Task: estimate the MACE-MPA-0 (machine-learned potential) result for the Ta-Nb-Ni compound Ta2NbNi (space group P4/mmm, no. 123).
Answer: c44 34.95 GPa, polycrystalline Poisson's ratio ν (Hill average) 0.398, polycrystalline longitudinal sound velocity 4.452 km s⁻¹, transverse sound velocity v_t of the polycrystalline aggregate 1.836 km s⁻¹ and Debye temperature (elastic) 243.3 K

Q: What does r²SCAN give for B3C2Y2 (space group Cmmm, no. 65)?
A: The modulus of rigidity (G) is 62.1 GPa, the modulus of elasticity is 164 GPa, the ν is 0.32, the volumetric mass density is 4.59 g/cm³, the inverse volume compressibility is 152 GPa and the elastic anisotropy index Aᵁ is 19.

Q: What does r²SCAN give for SrPb2HgF8 (space group Pmmm)?
A: The b-axis hole effective mass is 2.3 m0, the hole effective mass along c is 3.6 m0 and the hole effective mass along [100] is 8.2 m0.

Q: What does r²SCAN give for Ti2WN4 (space group Cmmm)?
A: The volumetric mass density is 7.47 g/cm³, the energy of cohesion is 6.38 eV atom⁻¹ and the DOS(E_F) is 0.36 per eV per atom.

Q: What does r2SCAN+rVV10 give for Fm-3m ZrO2(110) on F-43m CdS(110)?
A: The work per unit area to separate the interface into two free surfaces is 0.695 J m⁻², the minimum distance across the interface d_min is 2.23 angstrom and the interfacial dipole energy is -1.48 eV.

Q: What does r²SCAN give for the Fe-Ni-Zn compound FeNi3Zn2 (space group P4/mmm, no. 123)?
A: The bulk modulus is 170 GPa.

Task: estimate the HSE result for the strontium copper aluminum sulfide SrCu2AlS4 (space group I-42m, no. 121).
Answer: largest magnitude of the magnetisation integrated over one Cu-centred atomic sphere 0.22 Bohr magnetons

Q: What does r²SCAN give for TaN (space group R-3m)?
A: The V/N is 10.7 A^3/atom.
In experiments on TaN (P6/mmm), the volume is 11.31 Å³/atom (diffraction).